Simulation summary

GAM run on CuGaC4P4 in P-43m (remark: doubtful: it includes the strain energy of another functional's geometry) finished: E_f = 1.07 eV per atom
r²SCAN+rVV10 run on BiInTeSe in R-3m, No. 166 finished: E_f = -0.35 eV per atom
DFT-r2SCAN run on Hf4TaN4 in I4/m, No. 87 finished: E_f = -1.63 eV per atom
DFT-PBEsol run on GdIr2 in Fd-3m finished: E_f = -0.77 eV per atom [experiment: formation enthalpy -210 kJ/mol (powder, direct synthesis calorimetry)]
SCAN run on YGaSe2 in R-3m, No. 166 (remark: doubtful: it includes the strain energy of another functional's geometry) finished: E_f = -1.39 eV per atom
r²SCAN+rVV10 run on C8H10Cl2O2Ru in P-1 finished: E_f = -0.30 eV per atom
r²SCAN+U run on Tl4SrMn3F12 in Im-3m, No. 229 finished: E_f = -2.72 eV per atom
DFT-r2SCAN run on Nb4Cr2Ga3C3 in C2/c finished: E_f = -0.42 eV per atom
DFT-r2SCAN run on BiInSeS2 in Pnma, No. 62 finished: E_f = -0.57 eV per atom
r²SCAN+U run on Tl2CuCoF6 in I4/mmm finished: E_f = -2.05 eV per atom
r²SCAN+rVV10 run on cubic antiperovskite K3OI finished: E_f = -1.44 eV per atom
DFT-HSE06 run on AgPt2Zn2Ga2 in R-3m (remark: doubtful: it includes the strain energy of another functional's geometry) finished: E_f = -0.52 eV per atom